First-principles data

TbCrO4 (space group Cmc21) (double counting: following, kelvin: 600) was studied in PBEsol+DMFT at 600 K, paramagnetic (remark: 4f levels left out; 4f moments left out), where its paramagnet's gap by DMFT equals 0.0 eV, its mass enhancement by DMFT equals 3.0, its electronic heat capacity coefficient γ by DMFT, per formula unit equals 42.9 mJ/(mol K²), its paramagnet's largest lasting local moment along one axis by DMFT equals 1.0 μB and its largest instantaneous local moment along one axis by DMFT equals 1.84 μB.
Nb2Co2In (space group P4/mbm) was studied in DFT-r2SCAN, where its shear modulus equals 83 GPa.
A neutral Al vacancy (site 2 of 3) in GaAl3O6 (space group R3) (40-atom cell) was studied in DFT-PBE, where its mean outward shift of the defect site's first shell of neighbours equals 0.189 Å and its largest shift of a host atom equals 0.252 Å.
the (110) CsCl-type TiOs surface was studied in RPBE, where its adsorption energy of whole N2 in RPBE equals -0.72 eV.
Within a learned potential, on a structure that the potential relaxed and DFT didn't, Re2FeB2 (space group Immm) is found to have a volume by a learned potential, on a structure that it relaxed and DFT didn't of 9.86 Å³ per atom, a formation energy by a learned potential, on a structure that it relaxed and DFT didn't of -0.187 eV per atom and an energy above rivals by a learned potential, on a structure that it relaxed and DFT didn't of 79 meV per atom.
Within r2SCAN+U, MnFeRe2O8 (space group P-1) is found to have a density of 7.49 g/cm³ and an energy above competing phases of 38 meV/atom.
Within DFT-r2SCAN, Na2CdH4 (space group Pbam) is found to have a magnetic moment of 0.00 μB per atom.
Within DFT-r2SCAN, TlAsF4 (space group P21/m) is found to have a density of 5.48 g/cm³, an energy above competing phases of 19 meV/atom and a cohesive energy of 3.56 eV/atom.
wurtzite boron monophosphide (space group P6_3mc) was studied in PET-OMat-S (machine-learned potential), where its energy relative to the zinc blende structure equals 13.23 meV/atom.
GdMgAlTiO6 (space group Pc) was studied in r2SCAN+U (remark: the magnetic order is undecided), where its magnetic moment equals 0.70 μB per atom.
In the lab, unstrained CdSe (P63mc) shows a volume of 28.05 Å³/atom (diffraction). Within Stillinger-Weber (force field), cubic cadmium(II) selenide (space group F-43m) (+1.6% (001) biaxial strain) is found to have a volume of 28.2 Å³ per atom.
Within PBEsol+DMFT at 600 K, paramagnetic, Sr4NiTaO8 (space group Cmmm) (double counting: following, kelvin: 600) is found to have a gap of the paramagnet by DMFT of 0.3 eV and a paramagnet's largest lasting local moment along one axis by DMFT of 1.0 μB.
ScGaN2 (space group Fd-3m) was studied in LAK, where its calculated band gap equals 2.04 eV.
Within DFT-r2SCAN, K3TcO2(CN)4 (space group P-1) is found to have a magnetic moment of 0.00 μB per atom.
LiAgFe2Te4 (space group P222) was studied in r2SCAN+rVV10, where its formation energy equals -0.21 eV per atom.
Within DFT-r2SCAN, HfCoP (space group F-43m) is found to have a density of 9.95 g/cm³ and a cohesive energy of 5.76 eV/atom.
Within DFT-r2SCAN, Hf2CH (space group P3m1) is found to have a formation energy of -0.83 eV per atom.
Within DFT-PBE, Hf2ZrC2N (space group P3m1) is found to have a volume of 12.4 Å³ per atom.
ordered In0.5Al0.5P (space group P-4m2) (uniaxially strained by -3.6% along [100]) was studied in GFN1-xTB (tight binding), where its volume equals 23.4 Å³ per atom.
L21 ScPd2In was studied in DFT-PBEsol, where its density equals 9.065 g/cm³, its mean distance to the nearest neighbour equals 2.809 Å, its lattice constant a equals 6.487 Å and its mean distance from the In site to its 8 nearest neighbours equals 2.809 Å.
K7AuC58 (space group P2/m) (wavelength: 633, thickness: 10) was studied in DFT-r2SCAN, where its least plasma energy over polarisations equals 1.03 eV, its ratio of the second-greatest to the greatest of the three principal plasma energies equals 0.88, its width of the clear window above the lowest plasmon equals 0.41 eV, its reflectance at 633 nm equals 29 %, its plasmonic quality −ε1/ε2 at 633 nm equals 0.00 and its lightness L* equals 37.
KBa2Ta3O10 (space group Amm2) was studied in DFT-r2SCAN, where its volume equals 15.2 Å³ per atom.
LaZnSbO (space group P4/nmm) was studied in r2SCAN+rVV10, where its density equals 6.73 g/cm³, its energy above competing phases equals -76 meV/atom and its cohesive energy equals 4.85 eV/atom.
Within DFT-PBE, Cu3Au-type NbIr3 is found to have an elastic constant C44 of 246.7 GPa, a Poisson's ratio (Hill average) of 0.235, a longitudinal speed of sound in a polycrystal of 5.643 km/s, a transverse speed of sound in a polycrystal of 3.320 km/s and an elastic Debye temperature of 443.8 K.
The (0001) surface of Zr2InCBi (space group R3m) was studied in PET-MAD (on structures that it relaxed, not DFT), where its barrier to splitting gaseous H2 by a learned potential, which relaxed the structures equals 0.67 eV.
CsSnH3 (space group R3m) was studied in DFT-r2SCAN, where its density equals 3.69 g/cm³, its energy above competing phases equals 53 meV/atom and its cohesive energy equals 2.31 eV/atom.
Cu2SnS2 (space group P-3m1) was studied in DFT-HSE06, where its calculated least direct gap equals 0.61 eV.
the (11-23) ordered W0.5Mo0.5B3 surface (space group R3m) was studied in DFT-r2SCAN, where its surface energy equals 2.91 J/m².
antifluorite Li2Te (space group Fm-3m) was studied in DFT-PBEsol, where its electron effective mass equals 0.35 electron masses.
BaSn(BO3)2 (space group R-3) was studied in r2SCAN+rVV10, where its density equals 4.86 g/cm³ and its cohesive energy equals 6.20 eV/atom.
Within DFT-r2SCAN, Ca2ScNbO6 (space group C2/m) is found to have a magnetic moment of 0.00 μB per atom.
hexagonal magnesium diboride was studied in RPBE, where its density of states within about 0.2 eV of the Fermi level equals 0.238 states/eV per atom and its mean Fermi velocity equals 8.237 10⁵ m/s.